DFT results

CuCl (space group Fm-3m)
functional: r²SCAN
volume: 16.4 Å³ per atom
experiment: CuCl (P63mc): volume 21.25 Å³/atom (diffraction)

cubic HfSbTc₂ (space group Fm3̄m)
functional: r²SCAN
volume: 16.7 Å³ per atom

trigonal C₇N₃Si₇Zr₃ (space group P3m1)
functional: GGA-PBE
volume: 11.1 Å³ per atom

cubic Ag₃S₄V (space group P4̄3m)
functional: r²SCAN
volume: 26.8 Å³ per atom

cubic Ca₃Pb (space group Pm3̄m)
functional: r²SCAN
volume: 32.0 Å³ per atom

MgBeS2 (space group P3m1)
functional: r2SCANh
volume: 16.8 Å³ per atom

orthorhombic Cd₂Mg₂S₃Se (space group Cmmm), +2% biaxial strain in the (010) plane
functional: PBEsol+D3(BJ)
volume: 19.4 Å³ per atom

Y2CuFeO6 (space group P21/c)
functional: r2SCAN+U
volume: 11.0 Å³ per atom

cubic K₂NiF₆ (potassium hexafluoronickelate) (space group Fm3̄m)
functional: GGA-PBEsol
volume: 14.6 Å³ per atom

cubic ordered Mg₀.₂₅Zn₀.₇₅O (space group P4̄3m)
functional: PBE+D3(BJ)
volume: 12.0 Å³ per atom

monoclinic Mn₂O₄V (space group Cm)
functional: r²SCAN
volume: 11.0 Å³ per atom

omega-phase titanium
functional: r²SCAN
volume: 17.0 Å³ per atom
experiment: Ti (P63/mmc): volume 17.66 Å³/atom (diffraction)

rhombohedral Co₃NiSi₄ (space group R3), +3% biaxial strain in the (0001) plane
functional: WC
volume: 11.2 Å³ per atom

trigonal Cs₂CuFeH₆ (space group P3̄m1)
functional: r²SCAN
volume: 15.8 Å³ per atom

orthorhombic F₄LiRh (space group Cmmm)
functional: r²SCAN
volume: 11.1 Å³ per atom

orthorhombic ordered Sn₀.₂₅Si₀.₇₅ (space group Fmm2)
functional: optB88-vdW
volume: 25.2 Å³ per atom